First-principles data

crystal  symmetry  case  theory  result  measured
zircon-type scandium arsenate (ScAsO4)  -  -  PET-OMAD-S (machine-learned potential)  lowest optical phonon at the zone centre (negative if imaginary) 96.66 cm⁻¹; mean linear thermal expansion coefficient at 300 K 4.931 10⁻⁶/K; mean Grüneisen parameter at 300 K 0.815; heat capacity at constant pressure at 300 K 110.28 J/(mol K); entropy at 298.15 K 107.10 J/(mol K)  -
LaSc3P4  Pm-3m  -  GGA-PBEsol  mean linear thermal expansion coefficient at 300 K 10.88 10⁻⁶/K; mean Grüneisen parameter at 300 K 1.573; heat capacity at constant pressure at 300 K 184.24 J/(mol K); entropy at 298.15 K 216.32 J/(mol K)  -
Sc3B2N3  Cmmm  -  PBEsol, quasi-harmonic to first order, at constant pressure, with the electrons' part, if any  heat capacity at constant pressure at 300 K by PBEsol 139.2 J/(mol K)  -
scheelite-type calcium molybdate (CaMoO4)  I41/a  -  PET-OMAD-S (machine-learned potential)  lowest optical phonon at the zone centre (negative if imaginary) 104.3 cm⁻¹; mean linear thermal expansion coefficient at 300 K 14.44 10⁻⁶/K; mean Grüneisen parameter at 300 K 1.413; heat capacity at constant pressure at 300 K 116.28 J/(mol K); entropy at 298.15 K 124.92 J/(mol K)  linear thermal expansion coefficient = 15.9 10⁻⁶/K (scheelite, polycrystal, 298 to 1123 K, dilatometry), Grüneisen parameter = 0.884 (293 K, Hill average from single-crystal elastic constants), heat capacity = 114.3 J/(mol K) (298.15 K, low-temperature calorimetry), standard entropy = 122.6 J/(mol K) (298.15 K, evaluated compilation)
Nd2ThN3  I4/mmm  -  PBEsol, quasi-harmonic to first order, at constant pressure, with the electrons' part, if any  heat capacity at constant pressure at 300 K by PBEsol 135.0 J/(mol K)  -
TlUO3  Pm-3m  -  r2SCAN, quasi-harmonic to first order, at constant pressure  heat capacity at constant pressure at 300 K by r2SCAN 111.5 J/(mol K)  -
LaPtCu  P63/mmc  -  r2SCAN, harmonic  ratio of the lowest phonon gap's upper edge to its lower (1 if there is no gap) by r2SCAN 1.28; zero-point energy by r2SCAN 19.1 meV per atom; vibrational entropy at 298 K by r2SCAN 137.4 J/(mol K)  -
LiSi4C2N3  Cmc21  -  PBEsol, harmonic  ratio of the lowest phonon gap's upper edge to its lower (1 if there is no gap) by PBEsol 1.08; zero-point energy by PBEsol 106.0 meV per atom; vibrational entropy at 298 K by PBEsol 93 J/(mol K)  -
CsCl-type ErAu  -  -  PBEsol, harmonic  vibrational entropy at 298 K by PBEsol 107.4 J/(mol K); lowest phonon among the waves that double the cell (negative if imaginary) by PBEsol 12 cm⁻¹; highest phonon at Γ without the LO shift by PBEsol 86 cm⁻¹; mean phonon frequency by PBEsol 72 cm⁻¹; zero-point energy by PBEsol 13.5 meV per atom; ratio of the lowest phonon gap's upper edge to its lower (1 if there is no gap) by PBEsol 1  -
perovskite KNiF3  Pm-3m  -  harmonic phonons (r2SCAN+U, with PBE+U's Born charges)  ratio of the lowest phonon gap's upper edge to its lower (1 if there is no gap) by r2SCAN+U 1.09; zero-point energy by r2SCAN+U 43.9 meV per atom; vibrational entropy at 298 K by r2SCAN+U 133.0 J/(mol K); harmonic heat capacity at 298 K by r2SCAN+U 110.0 J/(mol K)  heat capacity = 114.2 J/(mol K) (cubic perovskite, 298 K)
MgBe2Cl6  C2/c  temperature: 300  self-consistent phonons (a learned potential corrected by r2SCAN+rVV10, on DFT's structure as the potential relaxed it when warm)  vibrational entropy at 300 K by SCPH in a potential corrected to r2SCAN 237.6 J/(mol K); temperature from which it is stable by SCPH in a potential corrected to r2SCAN 0.0 K; anharmonicity σ, without zero-point motion, at 300 K by SCPH in a potential corrected to r2SCAN 0.26  -
Be  P63/mmc  -  GGA-PBEsol  entropy at 298.15 K 8.760 J/(mol K)  standard entropy = 9.5 J/(mol K) (298.15 K)
Ir2ZnAl  P4/mmm  element: Zn  PBEsol, harmonic, at constant volume  harmonic heat capacity at 298 K by PBEsol 91.6 J/(mol K)  -
IBrCl  P-1  -  a learned potential, harmonic, at constant volume, on a structure that the potential relaxed and DFT didn't  harmonic heat capacity at 298 K by a learned potential 72.0 J/(mol K)  -
rock-salt quicklime (CaO)  Fm-3m  -  PET-OMAD-S (machine-learned potential)  mean linear thermal expansion coefficient at 300 K 11.97 10⁻⁶/K; mean Grüneisen parameter at 300 K 1.519; heat capacity at constant pressure at 300 K 43.10 J/(mol K); entropy at 298.15 K 41.26 J/(mol K)  linear thermal expansion coefficient = 12.9 10⁻⁶/K (NaCl type), Grüneisen parameter = 1.27, heat capacity = 42 J/(mol K) (single crystal, 298 K), standard entropy = 9.5 cal/(mol K) (298 K, heat capacity measurements)
antifluorite sodium selenide (Na2Se)  -  -  PET-OMAD-S (machine-learned potential)  lowest optical phonon at the zone centre (negative if imaginary) 154.6 cm⁻¹; mean linear thermal expansion coefficient at 300 K 31.50 10⁻⁶/K; mean Grüneisen parameter at 300 K 1.462; heat capacity at constant pressure at 300 K 75.00 J/(mol K); entropy at 298.15 K 113.49 J/(mol K)  -
La2IO6Cl  P21212  element: I  r2SCAN, harmonic, at constant volume  harmonic heat capacity at 298 K by r2SCAN 197 J/(mol K)  -
TiSiSe  P4/nmm  -  PET-OMAD-S (machine-learned potential)  entropy at 298.15 K 74.85 J/(mol K)  -
PrAlO3  R-3c  -  PBEsol, harmonic, at constant volume  harmonic heat capacity at 298 K by PBEsol 93.0 J/(mol K)  -
ScZr  Pmmn  -  r2SCAN, quasi-harmonic to first order, at constant pressure  heat capacity at constant pressure at 300 K by r2SCAN 49.6 J/(mol K)  -
B1 sodium bromide (NaBr)  -  -  GGA-PBE  mean linear thermal expansion coefficient at 300 K 44.03 10⁻⁶/K; mean Grüneisen parameter at 300 K 1.751; heat capacity at constant pressure at 300 K 52.14 J/(mol K); entropy at 298.15 K 88.94 J/(mol K)  linear thermal expansion coefficient = 42 10⁻⁶/K (300 K), Grüneisen parameter = 1.72, heat capacity = 51.38 J/(mol K) (298 K), standard entropy = 86.8 J/(mol K) (298.15 K, evaluated compilation)
In2AlN3  P3m1  -  PET-OMAD-S (machine-learned potential)  entropy at 298.15 K 115.44 J/(mol K)  -
NbSbO4F2  I212121  -  PET-OMAD, quasi-harmonic to first order, at constant pressure (on a structure that the potential relaxed and DFT didn't)  heat capacity at constant pressure at 300 K by a learned potential 155.2 J/(mol K)  -
yttrium monotelluride (YTe)  P-6m2  -  GGA-PBEsol  lowest optical phonon at the zone centre (negative if imaginary) 161.1 cm⁻¹; mean linear thermal expansion coefficient at 300 K 11.04 10⁻⁶/K; thermal expansion coefficient across the c axis at 300 K 11.20 10⁻⁶/K; thermal expansion coefficient along the c axis at 300 K 10.73 10⁻⁶/K; mean Grüneisen parameter at 300 K 1.465; heat capacity at constant pressure at 300 K 50.72 J/(mol K)  -
matlockite-type SrFBr  P4/nmm  -  GGA-PBEsol  lowest optical phonon at the zone centre (negative if imaginary) 90.96 cm⁻¹; mean linear thermal expansion coefficient at 300 K 23.12 10⁻⁶/K; mean Grüneisen parameter at 300 K 1.689; heat capacity at constant pressure at 300 K 73.23 J/(mol K); entropy at 298.15 K 107.85 J/(mol K)  -
Rh2Be  I4/mmm  -  r2SCAN, harmonic, at constant volume  harmonic heat capacity at 298 K by r2SCAN 64.8 J/(mol K)  -
monocalcium aluminate (CaAl2O4)  P-1  -  a learned potential, harmonic, at constant volume, on a structure that the potential relaxed and DFT didn't  harmonic heat capacity at 298 K by a learned potential 118.3 J/(mol K)  CaAl2O4 (P21/c): heat capacity = 120.5 J/(mol K) (300 K)
YNiSb  F-43m  -  r2SCAN, quasi-harmonic to first order, at constant pressure, with the electrons' part, if any  heat capacity at constant pressure at 300 K by r2SCAN 72.6 J/(mol K)  -
silver diphosphide (AgP2)  P21/c  -  a learned potential, quasi-harmonic to first order, at constant pressure, on a structure that the potential relaxed and DFT didn't  heat capacity at constant pressure at 300 K by a learned potential 66.0 J/(mol K)  heat capacity = 72.6 J/(mol K) (298.15 K)
Hf4ZrH5  I-4m2  element: H  a learned potential, harmonic, on a structure that the potential relaxed and DFT didn't  ratio of the lowest phonon gap's upper edge to its lower (1 if there is no gap) by a learned potential 5.51; zero-point energy by a learned potential 130.3 meV per atom; vibrational entropy at 298 K by a learned potential 211 J/(mol K); mean frequency of H's vibrations by a learned potential 1285 cm⁻¹; root-mean-square displacement of H along one axis at 298 K by a learned potential 0.130 Å  -
PtSe2  Fd-3m  -  PBEsol, harmonic, at constant volume  harmonic heat capacity at 298 K by PBEsol 70.5 J/(mol K)  -
ScZr2Sn  Cmcm  -  a learned potential, quasi-harmonic to first order, at constant pressure, on a structure that the potential relaxed and DFT didn't  heat capacity at constant pressure at 300 K by a learned potential 96.4 J/(mol K)  -